{"compound": "MnIr3", "space_group": "P4/mmm", "system": "+0.75% biaxial strain in the (110) plane", "method": "PBEsol+DMFT", "remark": "not the ground state", "linear specific heat coefficient γ [mJ/(mol K²)]": 25.896}
{"compound": "Sc2Mn2FeCo3C2", "space_group": "Fmmm", "method": "PBEsol+DMFT", "linear specific heat coefficient γ [mJ/(mol K²)]": 88.85}
{"compound": "LaZr", "space_group": "Pbcm", "method": "r2SCAN", "E_above_hull [meV atom⁻¹]": 107, "cohesive energy [eV/atom]": 4.70, "DOS at the Fermi level [per eV per atom]": 1.21, "γ_band [mJ/(mol K²)]": 5.68, "mass per unit volume [g/cm³]": 6.20}
{"compound": "LiUPuSe4", "space_group": "Imma", "method": "r2SCAN+rVV10", "E_above_hull [meV atom⁻¹]": 58, "cohesive energy [eV/atom]": 4.77, "DOS at the Fermi level [per eV per atom]": 0.14, "γ_band [mJ/(mol K²)]": 2.38, "mass per unit volume [g/cm³]": 6.55, "E_form (SOC) [eV/atom]": -1.600}
{"compound": "Ta2Co6B", "space_group": "Fm-3m", "system": "(111) facet, 4.2 Å film", "method": "PBEsol+DMFT", "linear specific heat coefficient γ [mJ/(mol K²)]": 68.445}
{"compound": "MnGeO4", "space_group": "Cmmm", "method": "r2SCAN, quasi-harmonic to first order, at constant pressure, with the electrons' part, if any", "Cp(300 K) from r2SCAN [J/(mol K)]": 103.2}
{"compound": "TiCo2Si", "space_group": "Fm-3m", "method": "PBEsol+DMFT", "linear specific heat coefficient γ [mJ/(mol K²)]": 20.312}
{"compound": "CaLaIr4", "space_group": "F-43m", "method": "r2SCAN", "E_above_hull [meV atom⁻¹]": 8, "cohesive energy [eV/atom]": 6.41, "DOS at the Fermi level [per eV per atom]": 1.06, "γ_band [mJ/(mol K²)]": 15.00, "mass per unit volume [g/cm³]": 14.19, "E_form (SOC) [eV/atom]": -0.659}
{"compound": "CrCu2", "space_group": "I4/mmm", "method": "PBEsol+DMFT", "remark": "not the ground state", "linear specific heat coefficient γ [mJ/(mol K²)]": 8.568}
{"compound": "CoTiO3 (cobalt(II) titanate)", "space_group": "R-3", "expt.": "heat capacity 108.1 J/(mol K) (300 K)", "method": "r2SCAN+U", "CV at 50 K [J/(mol K)]": 8.5, "CV at 100 K [J/(mol K)]": 33.0, "CV at 200 K [J/(mol K)]": 73.5, "CV at 298 K [J/(mol K)]": 94.5, "CV at 600 K [J/(mol K)]": 115.5, "CV at 1000 K [J/(mol K)]": 121.0}
{"compound": "CuAuZn2", "space_group": "I4/mmm", "method": "r2SCAN", "E_above_hull [meV atom⁻¹]": 6, "cohesive energy [eV/atom]": 2.73, "DOS at the Fermi level [per eV per atom]": 0.24, "γ_band [mJ/(mol K²)]": 2.32, "mass per unit volume [g/cm³]": 11.52, "E_form (SOC) [eV/atom]": -0.178}
{"compound": "chalcopyrite MgSnP2", "method": "PET-OMAD-S (machine-learned potential)", "average linear thermal expansion coefficient at 300 K [×10⁻⁶ K⁻¹]": 3.896, "average Grüneisen parameter at 300 K": 0.460, "constant-pressure heat capacity (Cp) at 300 K [J/(mol K)]": 88.92, "entropy at 298.15 K [J/(mol K)]": 114.92}
{"compound": "Ge3N4 (germanium nitride)", "space_group": "P-43m", "method": "r2SCAN, quasi-harmonic to first order, at constant pressure, with the electrons' part, if any", "Cp(300 K) from r2SCAN [J/(mol K)]": 116.9}
{"compound": "Ta4WC5", "system": "(100) film, about 14 Å thick ({211} on the underlying cubic axes), with Nb for the outermost Ta", "method": "PBEsol+DMFT", "linear specific heat coefficient γ [mJ/(mol K²)]": 12.15}
{"compound": "Ti3Mo3Ga2", "space_group": "R32", "method": "r2SCAN", "E_above_hull [meV atom⁻¹]": 66, "cohesive energy [eV/atom]": 4.89, "DOS at the Fermi level [per eV per atom]": 0.92, "γ_band [mJ/(mol K²)]": 17.36, "mass per unit volume [g/cm³]": 7.66}
{"compound": "Cu3SeS", "space_group": "P63mc", "method": "r2SCAN", "E_above_hull [meV atom⁻¹]": 51, "cohesive energy [eV/atom]": 3.61, "DOS at the Fermi level [per eV per atom]": 0.57, "γ_band [mJ/(mol K²)]": 6.70, "mass per unit volume [g/cm³]": 5.93}
{"compound": "fcc lead (Pb)", "expt.": "linear thermal expansion coefficient 29 10⁻⁶/K (at STP), Grüneisen parameter 2.78 (at normal volume (V/V0 = 1)), heat capacity 26.5 J/(mol K) (fcc, 298 K), standard entropy 64.8 J/(mol K) (298.15 K, evaluated compilation)", "method": "r2SCAN", "average linear thermal expansion coefficient at 300 K [×10⁻⁶ K⁻¹]": 30.64, "average Grüneisen parameter at 300 K": 3.046, "constant-pressure heat capacity (Cp) at 300 K [J/(mol K)]": 27.30, "entropy at 298.15 K [J/(mol K)]": 66.23}
{"compound": "Y3GeS2", "space_group": "P-3m1", "method": "r2SCAN", "E_above_hull [meV atom⁻¹]": 64, "cohesive energy [eV/atom]": 5.57, "DOS at the Fermi level [per eV per atom]": 0.29, "γ_band [mJ/(mol K²)]": 4.08, "mass per unit volume [g/cm³]": 4.89}
{"compound": "Ba6RhAg2Au", "space_group": "P2_1/c", "method": "r2SCAN", "E_above_hull [meV atom⁻¹]": 23, "cohesive energy [eV/atom]": 3.02, "DOS at the Fermi level [per eV per atom]": 0.65, "γ_band [mJ/(mol K²)]": 15.3, "mass per unit volume [g/cm³]": 5.40, "E_form (SOC) [eV/atom]": -0.328}
{"compound": "VMnGa2", "space_group": "P4/mmm", "method": "r2SCAN", "E_above_hull [meV atom⁻¹]": 55, "cohesive energy [eV/atom]": 3.64, "DOS at the Fermi level [per eV per atom]": 0.50, "γ_band [mJ/(mol K²)]": 4.72, "mass per unit volume [g/cm³]": 7.20}
{"compound": "La4Ru", "space_group": "I4_1/amd", "system": "temperature: melting, phases: both", "method": "ab initio molecular dynamics (r2SCAN, at a learned potential's melting point)", "enthalpy of fusion from ab initio molecular dynamics [kJ/mol]": 55.5, "volume change on fusion ΔV/Vs from first-principles MD [%]": -2.5, "DFT-MD liquid density ρL at the computed Tm [g/cm³]": 6.37, "AIMD mean atomic diffusivity in the liquid at the calculated Tm [10⁻⁵ cm²/s]": 0.8, "electronic DOS at EF of the melt from ab initio molecular dynamics at the calculated melting temperature [per eV and atom]": 1.2, "volume of the solid at the calculated melting point from ab initio molecular dynamics [Å³/atom]": 35.10}
{"compound": "V5Pb", "space_group": "Cmmm", "method": "PBEsol+DMFT", "linear specific heat coefficient γ [mJ/(mol K²)]": 20.412}
{"compound": "Sc4Mg2Zr", "space_group": "Cmmm", "method": "r2SCAN", "E_above_hull [meV atom⁻¹]": 103, "cohesive energy [eV/atom]": 3.53, "DOS at the Fermi level [per eV per atom]": 0.94, "γ_band [mJ/(mol K²)]": 15.54, "mass per unit volume [g/cm³]": 3.09}
{"compound": "V2Sn", "space_group": "I4/mmm", "method": "PET-OMAD-S (machine-learned potential)", "lowest ω_opt(Γ) (< 0 if imaginary) [cm-1]": 179.5, "average linear thermal expansion coefficient at 300 K [×10⁻⁶ K⁻¹]": 9.594, "average Grüneisen parameter at 300 K": 1.731, "constant-pressure heat capacity (Cp) at 300 K [J/(mol K)]": 70.59, "entropy at 298.15 K [J/(mol K)]": 88.89}
{"compound": "TiCrSi", "space_group": "P-62m", "method": "r2SCAN", "E_above_hull [meV atom⁻¹]": 1, "cohesive energy [eV/atom]": 4.83, "DOS at the Fermi level [per eV per atom]": 0.32, "γ_band [mJ/(mol K²)]": 2.28, "mass per unit volume [g/cm³]": 5.11}
{"compound": "Sr5Co2N4", "space_group": "P4/ncc", "method": "r2SCAN", "CV at 50 K [J/(mol K)]": 69, "CV at 100 K [J/(mol K)]": 150, "CV at 200 K [J/(mol K)]": 214, "CV at 298 K [J/(mol K)]": 240, "CV at 600 K [J/(mol K)]": 264, "CV at 1000 K [J/(mol K)]": 271}
{"compound": "YTi2N3", "space_group": "P-3m1", "system": "on the lattice of YHf2N3", "method": "PBEsol+DMFT", "linear specific heat coefficient γ [mJ/(mol K²)]": 7.638}
{"compound": "Mg2FeO4", "space_group": "Cmmm", "method": "r2SCAN+U", "CV at 50 K [J/(mol K)]": 5.6, "CV at 100 K [J/(mol K)]": 28.7, "CV at 200 K [J/(mol K)]": 87.5, "CV at 298 K [J/(mol K)]": 123.2, "CV at 600 K [J/(mol K)]": 158.9, "CV at 1000 K [J/(mol K)]": 168.7}
{"compound": "ScCoPt2", "space_group": "P4/mmm", "method": "PBEsol+DMFT", "linear specific heat coefficient γ [mJ/(mol K²)]": 52.24}
{"compound": "CdBi2", "space_group": "Pnnm", "method": "r2SCAN+rVV10", "E_above_hull [meV atom⁻¹]": 77, "cohesive energy [eV/atom]": 2.06, "DOS at the Fermi level [per eV per atom]": 0.47, "γ_band [mJ/(mol K²)]": 3.30, "mass per unit volume [g/cm³]": 9.63, "E_form (SOC) [eV/atom]": 0.095}
{"compound": "Sc4NiAl12", "space_group": "Im-3m", "method": "r2SCAN", "E_above_hull [meV atom⁻¹]": 27, "cohesive energy [eV/atom]": 4.25, "DOS at the Fermi level [per eV per atom]": 0.29, "γ_band [mJ/(mol K²)]": 11.7, "mass per unit volume [g/cm³]": 3.27}
{"compound": "SrCrRuP2", "space_group": "I-4m2", "method": "r2SCAN", "E_above_hull [meV atom⁻¹]": 0.0, "cohesive energy [eV/atom]": 4.58, "DOS at the Fermi level [per eV per atom]": 0.32, "γ_band [mJ/(mol K²)]": 3.75, "mass per unit volume [g/cm³]": 5.43}